Computed values

In the lab, ThSb2 (P4/nmm) shows a volume of 28.97 Å³/atom (diffraction).
Q: What does DFT (LDA) give for ThSb2 in P4/nmm?
A: The mean atomic volume is 28.1 Å³/atom.

Q: What does r2SCAN+rVV10 give for HfPd in Pmma?
A: The ρ is 13.19 g/cc, the energy above the convex hull of competing phases is 62 meV per atom, the cohesive energy Ec is 6.19 eV atom⁻¹ and the electronic density of states at the Fermi level N(EF) is 0.77 per eV per atom.

Q: What does DFT (r2SCAN) give for Li2CuGeO4 in P4/nmm?
A: The ΔEf is -1.66 eV atom⁻¹.

Q: What does DFT (r2SCAN) give for Co2PdPt4Cu in P4mm?
A: The mean atomic volume is 13.8 Å³/atom.

Q: What does hybrid DFT (HSE06) give for ZnSiAsP in I212121?
A: The calculated direct gap Eg^dir is 1.84 eV.

Q: What does r2SCAN+rVV10 give for La4Cu2Fe2O11 in Pm?
A: The calculated band gap Eg is 0.91 eV.

Q: What does hybrid DFT (HSE06) give for Na4SiO4 in P42/nmc?
A: The calculated direct gap Eg^dir is 5.15 eV.

Task: estimate the HSE06@PBE result for Al2PAs in P3m1 (+3% uniaxial strain along [0001]).
Answer: calculated band gap Eg 1.78 eV

Task: estimate the DFT (r2SCAN) result for La3IrPt2Sn3 in P-62m.
Answer: mean atomic volume 23.6 Å³/atom

Q: What does DFT-PBE give for a (010) slab of Pt2GeSi in Pmc21 (6.1 Å film)?
A: The ⟨dNN⟩ is 2.384 Å, the z_max − z_min of the slab's atomic positions is 4.535 Å and the shortest interatomic contact is 2.330 Å.

Measurements on FeS2 (pyrite, Pa-3) at ambient pressure find a bulk modulus of 142.7 GPa (298 K, adiabatic, from single-crystal constants).
Task: estimate the PET-OMAD-S (machine-learned potential) result for iron pyrite (FeS2) (at 20 GPa).
Answer: incompressibility 259 GPa

Q: What does MS2 give for rammelsbergite (NiAs2) in Pnnm?
A: The N(E) within ~0.4 eV of EF is 0.334 states/eV per atom.